First-principles data

We ran HSE06 on a (010) slab of NiCoTi2Si2 [Pmc2_1] (13.8 Å thick) and found that its N(E) within ~0.2 eV of E_F is 0.407 states/eV per atom.
When a gallium vacancy defect in Ga2SiS [I-42d] is calculated with r2SCAN with HSE06 band edges (remark: further charges may be stable), the emission FWHM at 300 K for hole capture in charge state -2 is 0.36 eV.
We ran r2SCAN with HSE06 band edges on an erbium substitutional on lutetium in lutetium digermanate (Lu2Ge2O7) [P-1] (Wyckoff position 2i (0.23, 0.45, 0.24), at the chemical potential limit that most favours the defect) and found that its formation energy in the 0 charge state with the Fermi level at the valence band maximum is 0.21 eV.
When Np3ThNa4S8 [R-3m] is calculated with r²SCAN, the Th 6d PDOS at E_F (states/eV/Th atom) is 0.70, the Th 5f PDOS at E_F (states/eV/Th atom) is 0.37, the Np 6d PDOS at E_F (states/eV/Np atom) is 0.64, the Np 5f PDOS at E_F (states/eV/Np atom) is 0.61 and the S 3p PDOS at E_F (states/eV/S atom) is 0.055.
When a (010) slab of Zn2IrBa [Cmcm] is calculated with r²SCAN, the work function is 1.87 eV.
When a neutral niobium vacancy defect (site 1 of 5) in MoNb5C3N3 [P3m1] (48-atom supercell, referenced to the pure elements) is calculated with MACE-MPA-0 (machine-learned potential), the formation enthalpy is 3.25 eV.
When Sr2Rh2ZnGa [Ibam] is calculated with r²SCAN, the Im ε_inter at ħω = 0.5 eV is 53, the Im ε_inter at ħω = 0.75 eV is 40, the Im ε_inter at ħω = 1 eV is 24, the Im ε_inter at ħω = 1.25 eV is 26, the Im ε_inter at ħω = 1.5 eV is 23 and the Im ε_inter at ħω = 2 eV is 17.
We ran r²SCAN on Ca5TiSn4B10O30 [P-1] and found that its mean net atomic charge of Ca from Bader analysis is 1.67 e, its mean net atomic charge of Ti from Bader analysis is 2.44 e, its mean net atomic charge of Sn from Bader analysis is 2.66 e, its mean net atomic charge of B from Bader analysis is 2.42 e and its mean net atomic charge of O from Bader analysis is -1.52 e.
When TbVO8Se2 [P2_1/m] is calculated with r²SCAN, the Tb 5d orbital occupancy per atom is 1.2, the Tb 5d-band center vs. VBM (occupied states) is -3.50 eV, the V 3d orbital occupancy per atom is 2.9, the V 3d-band center vs. VBM (occupied states) is -3.50 eV, the Se 4p orbital occupancy per atom is 2.1 and the Se 4p-band center vs. VBM (occupied states) is -4.88 eV.
When WRh3 deposited on AlSb(001) is calculated with r2SCAN with HSE06 band edges (remark: this method failed its lab check), the n-type Schottky barrier is 1.14 eV and the p-type Schottky barrier is 0.43 eV.
When MoCaO3 [C2/c] is calculated with r2SCAN+U shifted to the HSE06 gap, the long-wavelength refractive index is 2.65, the high-frequency relative permittivity is 7.00, the double refraction at long wavelengths is 0.287, the Δn at 589 nm is 0.754 and the optical absorption edge at 1 μm⁻¹ (direct transitions only) is 1.44 eV.
We ran r²SCAN on BaRh2Ga9 [P6/mmm] and found that its ε_1 at 633 nm is -8.1 and its imaginary part of the dielectric function at 633 nm is 41.
We ran r2SCAN+rVV10 on a (10-10) slab of 1T-germanium(II) iodide (I-terminated, with Ge beneath) and found that its shift of the outer I atoms toward the vacuum, relative to the slab midplane is -0.04 angstrom.
We ran r2SCAN+U on Fe2EuBaO5 [P4/mmm] and found that its bulk modulus K is 141 GPa.
We ran r2SCAN with spin–orbit coupling on Pt4Ni4Mn [I4/mmm] and found that its spin part of the magnetisation is 0.82 T.
When electron transport in VSbO2F6 [P-1] is calculated with HSE06 with spin–orbit coupling (remark: The electrons are so heavy that they may hop rather than move in bands, which the calculation assumes), the S at carrier concentration 1e+18 cm⁻³ and T = 300 K is -769 uV/K, the S at carrier concentration 1e+19 cm⁻³ and T = 300 K is -571 uV/K, the S at carrier concentration 1e+20 cm⁻³ and T = 300 K is -372 uV/K and the S at carrier concentration 1e+21 cm⁻³ and T = 300 K is -166 uV/K.
We ran vdW-DF3-opt2 on Si5Sn [I-4m2] and found that its average volume per atom is 22.5 Å³/atom.
We ran r²SCAN on a (111) slab of W4Ta5B2 [Cmmm] and found that its surface energy is 3.25 J/m2.
When unstrained Mn3N2 (I4/mmm) is measured, the ordered moment is 3.4 μB (for Mn, 11 K, neutron powder diffraction). We ran r²SCAN on trimanganese dinitride (Mn3N2) [I4/mmm] (+2% biaxial (001) strain at constant perpendicular cell length) (remark: not the ground state; doubtful: a control may not isolate what it is meant to, or may not be quite as described) and found that its N(E) within ~0.2 eV of E_F is 0.439 states/eV per atom, its spin polarisation near the Fermi level is 0.17 % and its highest spin magnetic moment among all atomic sites is 3.186 Bohr magnetons.
We ran DEVSIM on a coarser mesh, from AMSET on HSE06's bands on wurtzite gallium monoarsenide (level: amset-hse06, length: 16, thickness: 5, oxide: 1, gates: 2, supply: 0.7, off: -8) and found that its ring-oscillator nFET on-current I_on is 1512 μA/μm and its pFET on-current in the ring oscillator is 1108 μA/μm.
We ran MACE-MPA-0 (machine-learned potential) on Zn3CrZr4 [P4/mmm] and found that its lowest optical-branch frequency at the BZ center (negative for an imaginary mode) is 55.21 cm-1.
We ran r²SCAN on SnIr2Si2 [I4/mmm] and found that its bare plasma frequency ω_pl is 5.81 eV, its Fermi-surface rms average of v_F is 7.81 ×10⁵ m/s, its electrical resistivity times electron MFP is 12.0 ×10⁻¹⁶ Ω m², its minimum plasma energy ħω_p is 3.91 eV, its highest plasma frequency ω_p in any direction is 6.55 eV and its ρλ along the most favorable axis is 9.56 ×10⁻¹⁶ Ω m².
When Ni2CrV3P6O24 [P1] is calculated with r2SCAN+U, the E_form is -2.37 eV per atom.
We ran HSE06 on C4H8MnN2O6 [C2/c] and found that its calculated direct band gap is 4.89 eV.